Computed values

MoV2 (Fd-3m) by MACE-MPA-0 (machine-learned potential) => volume 14.2 Å^3/atom
B1 lead(II) selenide by GGA-PBEsol => vL (polycrystal) 3.334 km/s, shear sound speed (polycrystalline) 1.877 km/s, elastic Debye temperature θD 203.8 K; vs observed: longitudinal speed of sound 3220 m/s (NaCl type), transverse speed of sound 1760 m/s, or 1.76 km/s (NaCl type), Debye temperature 138 K (cubic, single crystal)
TiO(SeO4) (No. 14) by r²SCAN => D_calc 3.70 g/cm3, energy relative to competing phases 40 meV atom⁻¹, atomisation energy per atom 4.79 eV per atom
NbW2 (No. 164) by GGA-PBE => volume 16.7 Å^3/atom
In5Al3P4As4 (No. 1) by r²SCAN => calculated maximum bandgap in the neighbourhood of the Fermi energy 1.144 eV, calculated occupied-unoccupied gap 1.144 eV
KOH (potassium hydroxide) (No. 160) by r2SCAN+rVV10 => D_calc 2.18 g/cm3, energy relative to competing phases 56 meV atom⁻¹, atomisation energy per atom 3.46 eV per atom; vs observed: KOH (P21/m): density 2.1 g/cm³ (specific gravity), cohesive energy 980.82 kJ/mol (298 K)
Li3CaMnN3 (R-3) by GGA-PBE => calculated energy gap 0.95 eV; vs observed: band gap 1.19 eV (powder, diffuse reflectance)
ScV2Al20 (Fd-3m) by r²SCAN => D_calc 3.10 g/cm3, energy relative to competing phases 17 meV atom⁻¹, atomisation energy per atom 3.89 eV per atom, N(EF) 0.33 per eV per atom
Ce2NpO6 (No. 164) by r²SCAN => bulk modulus K 199 GPa
Cd2HgSSe2 (No. 119) by PET-OMat-S (machine-learned potential) => frequency of the lowest Γ-point optical mode (negative values denote imaginary frequencies) 27.07 cm^-1
Na3Ni2O5 (No. 12) by r²SCAN => D_calc 4.41 g/cm3, energy relative to competing phases 46 meV atom⁻¹, atomisation energy per atom 4.02 eV per atom, N(EF) 0.22 per eV per atom
H2Cl2O5 (Cmc21) by r2SCAN+D4 => D_calc 2.06 g/cm3
Sn3O4 (tritin tetroxide) (No. 12) by r²SCAN => effective hole mass mh* along the direction of largest mass 1.66 m₀, splitting between the top two valence bands at the VBM 2.03 eV, minimum CB to CB+1 separation ΔE_min around the CBM 0.45 eV, smallest separation ΔE_min to the next band for near-edge hole states 1.67 eV, r2SCAN conduction-band effective mass along the lightest intralayer direction 0.35 m₀, r2SCAN in-plane m*e,max/m*e,min 1.4
Al3PSb2 (I-4m2) by revPBE+D3(BJ) => calculated smallest direct gap 0.917 eV
Ta2AsP (No. 7) by GGA-PBEsol => D_calc 11.94 g/cm3, average nearest-neighbour interatomic distance 2.538 Å, cell parameter a 4.773 Å, b-axis lattice constant 4.773 Å, lattice parameter c 6.190 Å, angle between the a and c axes of the conventional cell 112.7 deg
Na2SnSe3 (No. 9) by r2SCAN+rVV10 => magnetic moment 0.00 μB per atom
Cs2CuSbCl6 (Fm-3m) by HSE => magnetic moment 0.00 μB per atom
NaClO2 (C2/c) by r2SCAN+rVV10 => volume 14.2 Å^3/atom
SiSn (P-6m2), +0.75% biaxial strain in the (0001) plane by GGA-PBE => volume 28.6 Å^3/atom
K2TcH9 (No. 189) by r²SCAN => volume 12.0 Å^3/atom
Li2RaBi2 (No. 129) by r2SCAN+rVV10 => D_calc 7.54 g/cm3, energy relative to competing phases -33 meV atom⁻¹, atomisation energy per atom 2.79 eV per atom, N(EF) 0.42 per eV per atom
β-Zn2(SeO3)Cl2 by r2SCAN+rVV10 => E_f -1.30 eV per atom
Rb3Cl2F3 (No. 123) by r²SCAN => magnetic moment 0.00 μB per atom
Li2PdCl6 (No. 70) by r2SCAN+rVV10 => magnetic moment 0.00 μB per atom
AlB2-type hafnium diboride (No. 191) by DFT-LDA => DOS near EF (about ±0.4 eV) 0.090 states/eV per atom
TaFeB4 (Cmmm) by r²SCAN => D_calc 9.42 g/cm3, energy relative to competing phases 154 meV atom⁻¹, atomisation energy per atom 6.57 eV per atom, N(EF) 0.29 per eV per atom
TlCoMn3O8 (No. 166) by r2SCAN+rVV10 => D_calc 5.07 g/cm3, energy relative to competing phases 26 meV atom⁻¹, atomisation energy per atom 4.90 eV per atom
Na3CaYSe4 (P-43m), Lu substituting for Y, 1 in 4 by HSE06@PBE => calculated maximum bandgap in the neighbourhood of the Fermi energy 3.370 eV, calculated occupied-unoccupied gap 3.370 eV
Sn2Si3Ge5 (No. 8), neutral Sn vacancy, pure-element reservoirs, 30-atom supercell by PET-MAD-S 1.6 (machine-learned potential) => formation energy 2.57 eV
TlRa2NbO6 (No. 225) by HSE => volume 15.2 Å^3/atom
Sc3Pt4Al (P63/mmc) by GGA-PBE => D_calc 10.10 g/cm3, energy relative to competing phases 266 meV atom⁻¹, atomisation energy per atom 5.65 eV per atom, N(EF) 0.76 per eV per atom
CaY2Sn2 (P4/mbm) by GGA-PBE => magnetic moment 0.00 μB per atom